DFT results

| Crystal | Symmetry | Case | Theory | Remark | Result | experiment |
|---|---|---|---|---|---|---|
| Cd2Sb2O7 | C2/m | - | HSE06 | - | lowest optical phonon at the zone centre (negative if imaginary) 72.92 cm⁻¹ | - |
| orthorhombic PbO | - | - | LDA | - | volume 18.2 Å³ per atom | volume 19.22 Å³/atom (diffraction) |
| SrPdGe2 | R-3m | - | r²SCAN | - | unscreened plasma energy of free electrons 4.41 eV; least unscreened plasma energy over polarisations 3.31 eV; lowest plasmon 13.55 eV; plasmonic quality −ε1/ε2 at 633 nm 0.07; sunlight absorbed by an opaque piece 50 %; daylight through a 10 nm film 35 % | - |
| ThCl4 | I4_1/amd | chlorine vacancy (V_Cl) | r2SCAN+rVV10 with HSE06 band edges | further charges may be stable | emission width at 300 K (hole capture at charge 0) 0.52 eV | - |